{"formula": "erbium titanate pyrochlore (Er2Ti2O7)", "xc": "r²SCAN", "Cv (T = 50 K) [J/(mol K)]": 44, "Cv (T = 100 K) [J/(mol K)]": 94, "Cv (T = 200 K) [J/(mol K)]": 172, "Cv (T = 298 K) [J/(mol K)]": 213, "Cv (T = 600 K) [J/(mol K)]": 255, "Cv (T = 1000 K) [J/(mol K)]": 267, "observed": "heat capacity 219 J/(mol K) (298.15 K, adiabatic calorimetry)"}
{"formula": "B2 RuTi", "sg": "Pm-3m", "xc": "PBEsol+DMFT", "Sommerfeld coefficient γ [mJ/(mol K²)]": 1.316}
{"formula": "AlZnNi6", "sg": "P-6m2", "xc": "r²SCAN", "ΔE_hull [meV/atom]": 25, "cohesive energy Ec [eV atom⁻¹]": 4.37, "total DOS at the Fermi energy [per eV per atom]": 0.63, "γ_band [mJ/(mol K²)]": 11.76, "mass per unit volume [g cm⁻³]": 8.37}
{"formula": "InGa2P3", "sg": "Imm2", "xc": "PET-OMAD-S (machine-learned potential)", "wavenumber of the lowest-lying optical phonon at the Brillouin zone centre (negative if imaginary) [cm⁻¹]": 70.74, "coefficient of linear expansion at room temperature averaged over the three principal axes [10⁻⁶/K]": 5.137, "heat-capacity-weighted average of the mode Grüneisen parameters at room temperature": 0.666, "molar heat capacity at constant pressure and 300 K [J/(mol K)]": 133.80, "standard entropy at 298.15 K [J/(mol K)]": 175.74}
{"formula": "MgBaSi", "sg": "Pnma", "xc": "r²SCAN", "Cv (T = 50 K) [J/(mol K)]": 23.7, "Cv (T = 100 K) [J/(mol K)]": 48.6, "Cv (T = 200 K) [J/(mol K)]": 66.0, "Cv (T = 298 K) [J/(mol K)]": 70.5, "Cv (T = 600 K) [J/(mol K)]": 73.8, "Cv (T = 1000 K) [J/(mol K)]": 74.4}
{"formula": "Sn3In3Ca2", "sg": "Pmmm", "xc": "r²SCAN", "ΔE_hull [meV/atom]": 42, "cohesive energy Ec [eV atom⁻¹]": 3.04, "total DOS at the Fermi energy [per eV per atom]": 0.48, "γ_band [mJ/(mol K²)]": 8.96, "mass per unit volume [g cm⁻³]": 6.18, "formation energy with SOC [eV atom⁻¹]": -0.395}
{"formula": "BaCd2O3", "sg": "Pmmn", "xc": "r2SCAN+rVV10, harmonic", "ratio of upper to lower edge energy of the lowest-energy phonon gap with the r2SCAN meta-GGA (taken as 1 if gapless)": 1.06, "zero-point energy (r2SCAN) [meV/atom]": 41.6, "S_vib(298 K, r2SCAN) [J/(mol K)]": 181.2}
{"formula": "NbTaTi", "sg": "I4mm", "xc": "PBEsol+DMFT", "Sommerfeld coefficient γ [mJ/(mol K²)]": 15.822}
{"formula": "AlRhNi2", "sg": "P4/mmm", "case": "constrained to the Pt2RhAl lattice", "xc": "PBEsol+DMFT", "Sommerfeld coefficient γ [mJ/(mol K²)]": 38.084}
{"formula": "manganese tetraboride (MnB4)", "sg": "Pnnm", "xc": "PBEsol+DMFT", "Sommerfeld coefficient γ [mJ/(mol K²)]": 9.185}
{"formula": "ZnMg2Sc", "sg": "Cmcm", "xc": "r²SCAN", "ΔE_hull [meV/atom]": 59, "cohesive energy Ec [eV atom⁻¹]": 2.38, "total DOS at the Fermi energy [per eV per atom]": 0.56, "γ_band [mJ/(mol K²)]": 5.24, "mass per unit volume [g cm⁻³]": 3.32}
{"formula": "Au6Ba2Si3", "sg": "P-62m", "xc": "r²SCAN", "ΔE_hull [meV/atom]": 76, "cohesive energy Ec [eV atom⁻¹]": 3.99, "total DOS at the Fermi energy [per eV per atom]": 0.41, "γ_band [mJ/(mol K²)]": 10.7, "mass per unit volume [g cm⁻³]": 10.46, "formation energy with SOC [eV atom⁻¹]": -0.487}
{"formula": "Ga5FeHf", "sg": "P4/mmm", "case": "-3.6% uniaxial strain parallel to [100]", "xc": "PBEsol+DMFT", "Sommerfeld coefficient γ [mJ/(mol K²)]": 6.405}
{"formula": "SnNi2Sc2", "sg": "P4/mbm", "xc": "r2SCAN+DMFT at 600 K with a fixed double counting", "relative DMFT spectral weight of the magnetic ions at the poorer gap edge (taken as 0 for no gap or a gap set by a wide band) [%]": 0.00, "electronic heat capacity coefficient by DMFT [mJ/(mol K²)]": 8.85}
{"formula": "Ru2La4Ca", "sg": "P21/m", "xc": "r²SCAN", "ΔE_hull [meV/atom]": 78, "cohesive energy Ec [eV atom⁻¹]": 4.54, "total DOS at the Fermi energy [per eV per atom]": 0.64, "γ_band [mJ/(mol K²)]": 10.64, "mass per unit volume [g cm⁻³]": 5.95}
{"formula": "Cr3Mn2Ga2", "sg": "R-3m", "xc": "r²SCAN", "ΔE_hull [meV/atom]": 44, "cohesive energy Ec [eV atom⁻¹]": 3.32, "total DOS at the Fermi energy [per eV per atom]": 0.44, "γ_band [mJ/(mol K²)]": 7.28, "mass per unit volume [g cm⁻³]": 6.79}
{"formula": "Y2SbAs", "sg": "R-3m", "xc": "r2SCAN+rVV10", "ΔE_hull [meV/atom]": 21, "cohesive energy Ec [eV atom⁻¹]": 5.23, "total DOS at the Fermi energy [per eV per atom]": 0.11, "γ_band [mJ/(mol K²)]": 1.04, "mass per unit volume [g cm⁻³]": 5.78, "formation energy with SOC [eV atom⁻¹]": -1.599}
{"formula": "Nb4SnBa6O18", "sg": "R-3m", "xc": "r²SCAN", "Cv (T = 50 K) [J/(mol K)]": 122, "Cv (T = 100 K) [J/(mol K)]": 293, "Cv (T = 200 K) [J/(mol K)]": 490, "Cv (T = 298 K) [J/(mol K)]": 586, "Cv (T = 600 K) [J/(mol K)]": 679, "Cv (T = 1000 K) [J/(mol K)]": 708}
{"formula": "CuNi2La4", "sg": "Cc", "xc": "r²SCAN", "ΔE_hull [meV/atom]": 37, "cohesive energy Ec [eV atom⁻¹]": 4.31, "total DOS at the Fermi energy [per eV per atom]": 0.81, "γ_band [mJ/(mol K²)]": 13.37, "mass per unit volume [g cm⁻³]": 6.82}
{"formula": "TaRuSi", "sg": "P-62m", "xc": "r²SCAN", "ΔE_hull [meV/atom]": 31, "cohesive energy Ec [eV atom⁻¹]": 6.99, "total DOS at the Fermi energy [per eV per atom]": 0.72, "γ_band [mJ/(mol K²)]": 5.07, "mass per unit volume [g cm⁻³]": 11.78, "formation energy with SOC [eV atom⁻¹]": -0.680, "observed": "TaRuSi (Ima2): Sommerfeld coefficient 7.86 mJ/(mol K²) (at low temperatures, from the heat capacity, on a polycrystal)"}
{"formula": "Ba4SrS5", "sg": "Immm", "xc": "r2SCAN+rVV10", "Cv (T = 50 K) [J/(mol K)]": 94, "Cv (T = 100 K) [J/(mol K)]": 179, "Cv (T = 200 K) [J/(mol K)]": 227, "Cv (T = 298 K) [J/(mol K)]": 239, "Cv (T = 600 K) [J/(mol K)]": 247, "Cv (T = 1000 K) [J/(mol K)]": 248}
{"formula": "Ti5MgN6", "sg": "C2/m", "xc": "r2SCAN+DMFT at 600 K with a fixed double counting", "relative DMFT spectral weight of the magnetic ions at the poorer gap edge (taken as 0 for no gap or a gap set by a wide band) [%]": 0.00, "electronic heat capacity coefficient by DMFT [mJ/(mol K²)]": 11.4}
{"formula": "Ga4Zn3CuLa2", "sg": "P-4m2", "xc": "r²SCAN", "ΔE_hull [meV/atom]": 22, "cohesive energy Ec [eV atom⁻¹]": 3.30, "total DOS at the Fermi energy [per eV per atom]": 0.34, "γ_band [mJ/(mol K²)]": 8.1, "mass per unit volume [g cm⁻³]": 7.06}
{"formula": "rock-salt tin monoselenide (SnSe)", "xc": "PET-OMAD-S (machine-learned potential)", "coefficient of linear expansion at room temperature averaged over the three principal axes [10⁻⁶/K]": 20.57, "heat-capacity-weighted average of the mode Grüneisen parameters at room temperature": 2.169, "molar heat capacity at constant pressure and 300 K [J/(mol K)]": 51.02, "standard entropy at 298.15 K [J/(mol K)]": 95.92, "observed": "SnSe (Pnma): heat capacity 50.6 J/(mol K) (298.15 K), standard entropy 89.5 J/(mol K) (298.15 K)"}
{"formula": "AlTiY", "sg": "P4/nmm", "case": "constrained to the YHfAl lattice", "xc": "PBEsol+DMFT", "Sommerfeld coefficient γ [mJ/(mol K²)]": 11.319}
{"formula": "Ca4Zn3Si", "sg": "Pmm2", "xc": "r²SCAN", "ΔE_hull [meV/atom]": 46, "cohesive energy Ec [eV atom⁻¹]": 2.52, "total DOS at the Fermi energy [per eV per atom]": 0.55, "γ_band [mJ/(mol K²)]": 10.32, "mass per unit volume [g cm⁻³]": 3.10}
{"formula": "BiFe2Sr2SbN", "sg": "Cm", "xc": "PBEsol+DMFT", "Sommerfeld coefficient γ [mJ/(mol K²)]": 32.130}
{"formula": "AgNiLa3", "sg": "C2/m", "xc": "r²SCAN", "ΔE_hull [meV/atom]": 14, "cohesive energy Ec [eV atom⁻¹]": 4.09, "total DOS at the Fermi energy [per eV per atom]": 0.81, "γ_band [mJ/(mol K²)]": 9.60, "mass per unit volume [g cm⁻³]": 6.78}
{"formula": "a-Se0.45Ge0.26Te0.22Ag0.07", "xc": "r2SCAN+rVV10", "remark": "a learned potential made the glass", "vibrational entropy S_vib at room temperature [k_B per atom]": 5.20, "ZPVE [meV/atom]": 24.3}
{"formula": "CoMoTiMn", "sg": "P4mm", "xc": "PBEsol+DMFT", "Sommerfeld coefficient γ [mJ/(mol K²)]": 40.12}
{"formula": "barium calcium tungstate (Ba2CaWO6)", "sg": "I4/m", "xc": "r²SCAN", "wavenumber of the lowest-lying optical phonon at the Brillouin zone centre (negative if imaginary) [cm⁻¹]": 35.77, "coefficient of linear expansion at room temperature averaged over the three principal axes [10⁻⁶/K]": 9.837, "linear thermal expansivity normal to the c-axis at room temperature [10⁻⁶/K]": 15.62, "heat-capacity-weighted average of the mode Grüneisen parameters at room temperature": 1.613, "molar heat capacity at constant pressure and 300 K [J/(mol K)]": 206.3, "standard entropy at 298.15 K [J/(mol K)]": 251.9}
{"formula": "TlSb3F18", "sg": "P-3", "xc": "r2SCAN+rVV10", "Cv (T = 50 K) [J/(mol K)]": 117, "Cv (T = 100 K) [J/(mol K)]": 238, "Cv (T = 200 K) [J/(mol K)]": 374, "Cv (T = 298 K) [J/(mol K)]": 444, "Cv (T = 600 K) [J/(mol K)]": 517, "Cv (T = 1000 K) [J/(mol K)]": 537}